DFT results

At the r²SCAN+rVV10 level, CsI<sub>2</sub> (P4/mmm) (spin polarisation off) shows a volume of 53.9 A^3/atom.

At the r²SCAN+rVV10 level, AgBiP<sub>2</sub>S<sub>6</sub> (R3) shows a volume of 22.7 A^3/atom. Experimentally, AgBiP2S6 (P-1) has a volume of 21.67 Å³/atom (293 K, diffraction).

According to r²SCAN+U, AlVBO4 (Cmcm) has a volume of 9.1 A^3/atom.

At the WC level, L12 ScAl<sub>3</sub> (Pm-3m) shows a volume of 16.9 A^3/atom.